r2SCAN run on MoO8WZr [#146] finished: theoretical band gap Eg = 3.41 eV
HSE06 run on MoV6, thin (100)-oriented layer, thickness ≈ 9 Å, indexed as {332} in the underlying cubic cell, Ti substituted for the outermost V finished: theoretical band gap Eg = 0.00 eV
r2SCAN run on LuZn3 [Pnma] finished: theoretical band gap Eg = 0.00 eV
HSE06 run on C7H6Cl4N2O2 [#9] finished: theoretical band gap Eg = 3.79 eV
HSE06 run on Sc1.938Al0.062Te3 [#70], random-alloy phase finished: theoretical band gap Eg = 0.63 eV
r2SCAN run on Al2Ca8Ga [#12] finished: theoretical band gap Eg = 0.00 eV
HSE06 run on PtAg6 [I4/mmm] finished: theoretical band gap Eg = 0.00 eV
r2SCAN run on La2NiGa4Sn2 [I4/mmm] finished: theoretical band gap Eg = 0.00 eV
r2SCAN+rVV10 run on RbSmGeSe4 [P212121] (remark: 4f levels left out) finished: theoretical band gap Eg = 2.02 eV [experiment: band gap 2.2 eV]
r2SCAN+rVV10 run on KPbO3 [Pm-3m] finished: theoretical band gap Eg = 0.00 eV
optB88-vdW run on AlSi2Zr2 [#15], (010) surface plane, d_slab = 10.4 Å finished: theoretical band gap Eg = 0.00 eV
r2SCAN+rVV10 run on C12H10Cu3N36O2 [#2] finished: theoretical band gap Eg = 1.16 eV